First-principles data

| Compound | Space group | System | Theory | Remark | Result | lab value |
|---|---|---|---|---|---|---|
| rhombohedral S2Tm3 | R-3m, #166 | - | r2SCAN | 4f levels left out | calculated energy gap 0.00 eV | - |
| InAl2Ga2As5 | Imm2 | - | PBEsol | - | V/N 23.7 Å3/atom | - |
| tetragonal C2PtU2 | I4/mmm, #139 | (101) face, outermost layer U, subsurface C | r2SCAN | - | mean tensile surface stress (τ_11 + τ_22)/2 0.5 N/m | - |
| triclinic C10H8Cl2F2N2Pt | P-1, #2 | - | PET-OMAD-S+D3(BJ) (machine-learned potential) | without LO-TO splitting | maximum zone-center phonon frequency (no LO-TO splitting) 3133 cm⁻¹ | - |
| orthorhombic GeLaPt2 | Cmcm, #63 | - | r2SCAN | metallic, and in good metals electrons carry most of the heat | Pugh's ratio B/G 8.11; longitudinal elastic wave velocity (v_l) 3.49 km/s; S-wave velocity V_S 1.14 km/s; average elastic wave velocity v_m 1.29 km/s; Debye temperature (Θ_D) 140 K; κ_L,min 0.43 W m⁻¹ K⁻¹ | - |
| orthorhombic MoO5Y2 | Pnma, #62 | - | r2SCAN+U | - | VB effective density of states at 300 K 1.4e+20 cm⁻³; VB1–VB2 splitting in the spin channel of the VBM 0.00 eV; absolute VBM↑–VBM↓ separation 1.66 eV | - |
| orthorhombic SiTe | Cmc2_1, #36 | - | strained cells' stresses (r2SCAN+rVV10) | - | longitudinal elastic constant supplied to AMSET 53 GPa | - |
| tetragonal FeRh3Zn2 | P4/mmm, #123 | - | r2SCAN | - | net magnetization 0.00 μ_B/atom | - |
| trigonal AgKN4Ta2 | P-3m1, #164 | - | HSE06 | - | V/N 13.5 Å3/atom | - |
| Ag2PdO2 | Immm | - | r2SCAN+D3 | - | unit cell dimension a 2.991 Å; length of lattice vector b 4.545 Å; unit-cell edge length c 9.825 Å | a = 3.008, b = 4.555, c = 9.898 Å (diffraction, on the paper's own axes) |
| Ag5Al4 | I4/mmm | - | r2SCAN | - | V/N 16.4 Å3/atom | - |
| rhombohedral Ca3NiO6Ti | R-3c, #167 | - | HSE06 | - | magnitude of the largest Ni magnetic moment within atomic spheres 1.70 μ_B | - |